First-principles data

Compound, Symmetry, Case, lab value, Theory, Result
CoGe, "Pnma, no. 62", -1% (010) biaxial strain, "unstrained CoGe (P213): band gap = 0 eV (metallic, no gap)", LDA, calculated band gap 0.00 eV
(010) N5Sc6 surface, "C2/m, no. 12", a half-occupied layer of Sc2N termination above Sc2N2, -, r2SCAN, mean tensile surface stress (τ_11 + τ_22)/2 0.2 N/m
CaRu2S5O, Cm, -, -, PBEsol+DMFT, max. long-lived d moment (PM state) 0.122 μ_B; highest instantaneous on-site magnetic moment of the d electrons 1.425 μ_B; ratio of the quasiparticle effective mass to the band mass 1.156
Ruddlesden-Popper Ba2O4Sn, -, start: r²SCAN, -, G0W0@r²SCAN, minimum direct gap from r²SCAN-based G₀W₀ 5.16 eV; G₀W₀/r²SCAN gap difference E_g(direct) − E_g(fundamental) 0.38 eV
HfZr5N5, C2/m, -, -, r2SCAN, volume per atom 13.1 A^3/atom
As3BIn6P4, "R3m, no. 160", -, -, PBEsol, heat of formation -0.03 eV per atom
AuSiF6, P-1, -, -, HSE06, calculated lowest direct bandgap 3.24 eV; calculated E_gap with SO coupling 3.11 eV
Zr5C4O, R-3m, -, -, SevenNet-l3i5 (machine-learned potential), stiffness matrix element C44 90.22 GPa; ν_VRH 0.296; polycrystalline longitudinal sound velocity 7.311 km s⁻¹; aggregate shear-wave velocity V_S 3.933 km s⁻¹; Debye temperature (elastic) 554.0 K
PtS6Se2Sn3, "P3m1, no. 156", under uniaxial strain of -2.4% in the [11-20] direction, -, r²SCAN+D3(BJ), lowest Γ-point phonon frequency excluding acoustic modes (imaginary reported as negative) 15.09 1/cm
AgGaS4Zn2, "I-42m, no. 121", conduction electrons, -, r²SCAN with spin–orbit coupling, max. power factor/τ (T = 300 K) 1.8 ×10¹⁰ W/(m K² s); max. power factor/τ (T = 600 K) 4.8 ×10¹⁰ W/(m K² s); max. power factor/τ (T = 900 K) 8.5 ×10¹⁰ W/(m K² s)
CdNi(TeO3)2, P1, -, -, r²SCAN+U, T_CW -7.0 K
Sr3MgGa2, P4/mmm, -, -, r2SCAN, absolute value of eQV_zz/h at the gallium nucleus 3.00 MHz; frequency of the uppermost Ga NQR line 1.50 MHz